Computed values

Crystal  Symmetry  Case  experiment  Method  Remark  Result
tetragonal MgZr2Ge2  P4/mbm  -  -  r2SCAN meta-GGA  -  unscreened plasma energy of the conduction electrons 1.73 eV; unscreened plasma energy (minimum over polarisation directions) 1.64 eV; lowest plasmon energy ħω_pl 17.04 eV; absorptance averaged over the solar spectrum in the opaque limit 49 %; T_vis of a 10 nm film 23 %; width of the hyperbolic frequency range 0.00 eV
tetragonal Ag2InGaTe4  I-42m  -  -  r2SCAN + spin-orbit coupling  The undoped crystal's own electrons and holes change the coefficient by 10 μV/K or more up to 10¹⁸ per cm³ at 300 K, up to 10¹⁹ at 600 K and up to 10²⁰ at 900 K, and the second set's often at heavier doping and lower temperature too. Those values, of which some even have their sign reversed, hang on the gap, and on giving electrons and holes the same relaxation time. r2SCAN usually makes a gap too narrow. HSE06 gives these bands a gap of 0.43 eV  undoped Seebeck coefficient at 300 K in the density-of-states scattering model -101 μV/K; undoped Seebeck coefficient at 600 K in the density-of-states scattering model -59 μV/K; undoped Seebeck coefficient at 900 K in the density-of-states scattering model -48 μV/K
half-Heusler TiPdSn  F-43m  -  -  HSE06 + spin-orbit coupling  -  intrinsic conductivity per unit relaxation time (σ/τ) at T = 600 K 0.014 ×10¹⁸ per Ω m s; intrinsic conductivity per unit relaxation time (σ/τ) at T = 900 K 0.26 ×10¹⁸ per Ω m s
hexagonal TiCoSn  P63/mmc  -  -  MACE-MPA-0 (machine-learned potential)  -  formation energy from the elements -0.31 eV per atom
orthorhombic BaTb2ZnO5  Pnma  -  -  r2SCAN meta-GGA  -  modulus of elasticity in shear 67.4 GPa; modulus of elasticity 174 GPa; lateral contraction ratio ν 0.29; calculated density 7.94 g/cm3; K 139 GPa; universal elastic anisotropy index 0.64
monoclinic NbMo3Al4  Pm  -  -  DFT (PBEsol)  -  wavenumber of the lowest-lying optical phonon at the Brillouin zone centre (negative if imaginary) 110.4 1/cm
orthorhombic La4Pt3Zn  Pmm2  Hg-on-Zn substitution, 1 in 4  -  DFT (PBEsol)  -  electronic density of states near the Fermi level (within about 0.4 eV) 0.797 states/eV per atom
monoclinic CuIrF6  C2/c  -  -  r2SCAN shifted to the HSE06 gap  -  refractive index in the long-wavelength limit 2.07; clamped-ion dielectric permittivity ε(∞) 4.28; 589 nm refractive index 2.86; long-wavelength Δn 0.134; double refraction for 589 nm light 0.504; energy at which direct absorption first reaches 1 per micrometre 2.08 eV
trigonal SnGeSi4  P3m1  -  -  rMGGAC  -  electron effective mass m* 0.28 m₀
triclinic C18H12N4  P-1  at 1 GPa  C18H12N4 (P-1): a = 6.389, b = 7.608, c = 8.311 Å (single crystal, 295 K, single-crystal X-ray diffraction, on the paper's own axes)  r2SCAN+D3(BJ)  -  cell parameter a 6.280 Å; b lattice parameter 7.299 Å; unit-cell edge length c 7.808 Å; calculated density 1.420 g/cm3; average nearest-neighbour interatomic distance 1.140 Å; shortest center-to-vertex distance in the C coordination polyhedron 1.080 Å
orthorhombic CaInAlS4  Cmcm  -  -  r2SCAN meta-GGA  -  electron effective mass m* 0.32 m₀
SiBZnCaOx glass (Si:B:Zn:Ca = 54:27:14:5)  -  -  -  r2SCAN meta-GGA  a learned potential made the glass  static dielectric constant 4.852
orthorhombic Zr2TaIr3  Immm  -  -  r2SCAN meta-GGA  -  NN Ta–Ir separation 2.65 Å; NN Zr–Ir separation 2.77 Å
HfNi4P2  P42/mnm  -  -  Eliashberg theory (on r2SCAN's linear response, with PBEsol's spin-orbit correction)  -  γ (r2SCAN, with SOC correction if any) 18.57 mJ/(mol K²); anisotropic Migdal–Eliashberg critical temperature T_c (r²SCAN, SOC-corrected where applicable) 0.7 K; electron-phonon mass enhancement parameter λ 0.41; superconducting T_c within the isotropic approximation to Eliashberg theory 0.4 K; London magnetic penetration depth of the defect-free crystal (r2SCAN plus any SOC correction) 70 nm; ξ_clean 583 nm
tetragonal LaPd2Si3  I4/mmm  -  -  r2SCAN meta-GGA  -  principal EFG component V_zz at the La site 2.03 ×10²¹ V/m²; lanthanum electric field gradient (EFG) asymmetry parameter 0.00; magnitude of e²qQ/h at the La site 10.1 MHz; highest nuclear quadrupole resonance frequency of lanthanum 2.17 MHz
Mg3IrSi3  C2/m  193Ir Mössbauer spectrum  -  r2SCAN meta-GGA  -  iridium isomer shift referenced to metallic iridium 0.73 mm/s
NaAg2GeF8  P2/m  -  -  r2SCAN + spin-orbit coupling  -  orbital magnetic moment of silver with spins along the b axis 0.034 Bohr magnetons; Ag orbital moment for magnetization along [102] 0.041 Bohr magnetons
monoclinic Ba3SrCa2S6  Cm  -  -  r2SCAN meta-GGA  -  wavenumber of the lowest-lying optical phonon at the Brillouin zone centre (negative if imaginary) 67.77 1/cm; mean high-frequency relative permittivity 4.494; polarization-averaged long-wavelength refractive index 2.120
orthorhombic Hf3GeAs2  Immm  -  -  r2SCAN meta-GGA  -  Drude plasma energy ħΩ_p 5.49 eV; RMS Fermi velocity 7.68 ×10⁵ m/s; figure of merit ρ_0λ 12.9 ×10⁻¹⁶ Ω m²; lowest free-carrier plasma energy 5.25 eV; max. plasma freq. 5.77 eV; ρ_0λ along the best axis 12.2 ×10⁻¹⁶ Ω m²
V3B2  P4/mbm  Y substituting for V (12-fold site), 1 in 18  -  r2SCAN meta-GGA  -  electronic density of states near the Fermi level (within about 0.4 eV) 0.461 states/eV per atom
monoclinic C16H14N3O4Re  P21  -  -  r2SCAN+rVV10  -  energy above the convex hull 240 meV atom⁻¹; cohesive energy (E_coh) 5.19 eV per atom; calculated density 2.05 g/cm3; E_form (SOC) -0.192 eV per atom
junction between InP and In0.75Ga0.25As0.1875P0.8125, pseudomorphic on InP(110)  -  -  -  HSE06 + spin-orbit coupling  -  CBO (In0.75Ga0.25As0.1875P0.8125 − InP) -0.089 eV; VBO (InP − In0.75Ga0.25As0.1875P0.8125) -0.143 eV; calculated energy gap of InP 1.384 eV; calculated energy gap of In0.75Ga0.25As0.1875P0.8125 1.152 eV
tetragonal Zr2Pt2In  P42/mnm  -  -  r2SCAN meta-GGA  -  volume-specific absorption cross-section σ_abs/V of a small sphere in H₂O (400–700 nm) 13 μm²/μm³; volume-specific absorption cross-section σ_abs/V of a small sphere in H₂O (700–1350 nm) 4.9 μm²/μm³
tetragonal CuAl3As2Se2  P-4m2  -  -  HISS  -  calculated electronic band gap 2.39 eV